We ran DFT (r2SCAN) on GeNi2Sr in P63/mmc and found that its mean atomic volume is 19.0 Å³ per atom. When B4CaTa in Pbam is calculated with DFT (r2SCAN), the mean atomic volume is 11.0 Å³ per atom. We ran r2SCAN+rVV10 on beta-Si3N4 in P63/m (at 9 GPa) and found that its mean atomic volume is 10.0 Å³ per atom. When Si3N4 (P63/m) at ambient pressure is measured, the volume is 10.39 Å³/atom (200 K, diffraction). We ran HSE06+D3 on BiMg3Sb in R3m and found that its mean atomic volume is 27.0 Å³ per atom. We ran r2SCAN+U+rVV10 on Cl6K4V in P4/mnc and found that its mean atomic volume is 26.9 Å³ per atom. When BiInS2 in R-3m is calculated with r2SCAN+rVV10, the mean atomic volume is 25.6 Å³ per atom. We ran vdW-DF3-opt2 on O8SnTc2 in P-3 and found that its mean atomic volume is 18.6 Å³ per atom. When Ni3Pt2Rh in P4/mmm is calculated with DFT (r2SCAN), the mean atomic volume is 12.9 Å³ per atom.